Calculated properties

compound, symmetry, system, experimental value, theory, volume [Å^3/atom]
beta-tin, -, pressurized to 4.5 GPa, "Sn (I41/amd) at ambient pressure: volume 27.06 Å³/atom (298 K, diffraction)", DFT-r2SCAN, 25.7
TiSiC2, "R3m, No. 160", -1% (0001) biaxial strain, -, WC, 11.5
K2ThC6, "C2/c, No. 15", -, -, r2SCAN+rVV10, 19.7
TlVOF4, P4, -, -, DFT-r2SCAN, 16.6
Na5Fe2OsO8, "P-1, No. 2", -, -, DFT-r2SCAN, 10.9
KAg2F6, P4/m, -, -, DFT-r2SCAN, 16.8
NbSiC2, "P-4m2, No. 115", -, -, DFT-PBE, 12.5
SnSi3, "P-4m2, No. 115", -, -, PET-OMat-S (machine-learned potential), 23.8